DFT results

crystal, space group, case, method, remark, result, experiment
monoclinic CoMnSc2O6, P21/c, -, r2SCAN+U, -, magnitude of the Mn quadrupole coupling constant 17.6 MHz; position of the highest-frequency peak in the manganese NQR spectrum 5.21 MHz; Vzz(Sc) -4.62 ×10²¹ V/m²; quadrupole asymmetry parameter for scandium 0.99; magnitude of the Sc quadrupole coupling constant 24.6 MHz; position of the highest-frequency peak in the scandium NQR spectrum 4.71 MHz, -
La2AuN, Pnma, -, r2SCAN+rVV10, -, atomic volume 25.2 Å³/atom, -
monoclinic BeSnAsP, Cc, -, r2SCAN + spin-orbit coupling, "The undoped crystal's own electrons and holes change the coefficient by 10 μV/K or more up to 10¹⁸ per cm³ at 900 K, and the second set's often at heavier doping and lower temperature too. Those values hang on the gap, and on giving electrons and holes the same relaxation time. r2SCAN usually makes a gap too narrow. HSE06 gives these bands a gap of 1.34 eV", intrinsic conductivity normalised by the relaxation time τ at 600 K 0.00046 ×10¹⁸ per Ω m s; intrinsic conductivity normalised by the relaxation time τ at 900 K 0.021 ×10¹⁸ per Ω m s, -
cubic Mn2Al3, P4132, -, DFT (r2SCAN), -, magnetic moment per atom 0.00 μ_B/atom, -
monoclinic Nd5AsSe5, C2/m, -, DFT (r2SCAN), 4f levels left out, calculated band gap 0.00 eV, -
rhombohedral Na3Li3MnBr8, R-3m, -, r2SCAN+U+rVV10, -, calculated band gap 4.31 eV, -
SrMg3SiN4, I41/a, Si vacancy, r2SCAN with HSE06 band edges, -, number of unpaired electrons in the -2 charge state 2; number of unpaired electrons in the -3 charge state 1; number of unpaired electrons in the -4 charge state 0.00, -
orthorhombic KCuThS3, Cmcm, -, DFT (r2SCAN), -, static dielectric constant 11.5, -
gamma-brass Fe2Zn11, -, -, DFT (r2SCAN), -, nearest-neighbour Fe–Zn distance 2.53 angstrom; dNN(Zn–Zn) 2.57 angstrom, -
monoclinic UCo3Si2, C2/m, (100) surface plane, r2SCAN+rVV10, -, surface energy γ 2.24 J m-2, -
AgRhSe2, R-3m, -, HSE06 + spin-orbit coupling, -, intrinsic σ/τ along the a axis at 600 K 0.0096 ×10¹⁸ per Ω m s; intrinsic σ/τ along the a axis at 900 K 0.18 ×10¹⁸ per Ω m s; undoped electrical conductivity over relaxation time along the c axis at 600 K 0.011 ×10¹⁸ per Ω m s; undoped electrical conductivity over relaxation time along the c axis at 900 K 0.19 ×10¹⁸ per Ω m s, -
orthorhombic La3Ni2Rh2Ge4, Immm, -, DFT (r2SCAN), -, intensity reflection coefficient at 450 nm 45 %; intensity reflection coefficient at 550 nm 47 %; intensity reflection coefficient at 633 nm 46 %; intensity reflection coefficient at 650 nm 46 %, -
orthorhombic K6LiFe24S26Cl, Pmm2, -, r2SCAN shifted to the HSE06 gap, -, "long-wavelength refractive index 2.73; ε∞ 7.46; index of refraction at 589 nm 3.13; long-wavelength refractive-index anisotropy 0.109; Δn(589 nm) 0.578; E_onset (direct absorption, α = 1/μm) 1.55 eV", -
hexagonal molybdic oxide, P63/m, "Cl-for-O substitution (Cl_O), site 6h at 0.01 0.28 0.25", hybrid DFT (HSE06), further charges may be stable, E(+/0) - E_VBM 2.68 eV; donor ionization energy (+/0) 1.64 eV, -
rhombohedral GaB4P5, R3m, "neutral vacant B site (Va_B) (site 3 of 4), 40-atom cell, from the pure elements", DFT (r2SCAN), -, defect formation enthalpy ΔHf 3.54 eV, -
monoclinic Bi4GeS7, Cm, p-type conduction, HSE06 + spin-orbit coupling, -, Seebeck coefficient S at room temperature and doping concentration 1e+18 cm⁻³ 582 μV K⁻¹; Seebeck coefficient S at room temperature and doping concentration 1e+19 cm⁻³ 385 μV K⁻¹; Seebeck coefficient S at room temperature and doping concentration 1e+20 cm⁻³ 196 μV K⁻¹; Seebeck coefficient S at room temperature and doping concentration 1e+21 cm⁻³ 54 μV K⁻¹, -
tetragonal YMn4Al8, I4/mmm, -, DFT (r2SCAN), -, volumetric mass density 4.33 g/cc; energy relative to competing phases -9 meV atom⁻¹; cohesive energy of the solid 3.89 eV/atom; density of states at the Fermi level 0.30 per eV per atom, -
bixbyite In2O3, Ia-3, Mg on In's site next to Sn on In's site, DFT (r2SCAN), -, "complex binding energy ((Mg_In–Sn_In)[+] from Mg_In[0] + Sn_In[+], positive if bound) 0.15 eV; complex binding energy ((Mg_In–Sn_In)[0] from Mg_In[-] + Sn_In[+], positive if bound) 0.40 eV", -
CaAgSbTe3, P21/m, -, r2SCAN shifted to the HSE06 gap + spin-orbit coupling, -, "calculated energy difference ΔE (absorption onset minus band gap) 0.15 eV; E_onset (direct absorption, α = 10/μm) 1.61 eV; α_direct at λ = 589 nm 29 per μm; ideal PCE at 0.5 μm absorber thickness (direct transitions only) 27.0 %", -
In6NP4As, P3m1, -, SevenNet-l3i5 (machine-learned potential), without LO-TO splitting, highest Γ-point phonon frequency 462 cm^-1, -
tetragonal ScIrPdGa, I-4m2, -, DFT (r2SCAN), -, real part of the dielectric function at 633 nm -0.96; imaginary part of the dielectric function at 633 nm 16, -
tetragonal chromium mononitride, I4/m, -, DFT (r2SCAN), -, incompressibility 88 GPa, "CrN (Pnma): bulk modulus = 262 GPa (powder, 295 K, synchrotron XRD in a diamond-anvil cell)"
TaNSe, C2/m, -, r2SCAN+D3(BJ)-ATM, -, atomic volume 19.9 Å³/atom, -
Y2Pd3Si2, C2/m, -, DFT (r2SCAN), -, Vzz(Y) 4.01 ×10²¹ V/m²; quadrupole asymmetry parameter for yttrium 0.08; Vzz(Si) -1.92 ×10²¹ V/m²; quadrupole asymmetry parameter for silicon 0.50, -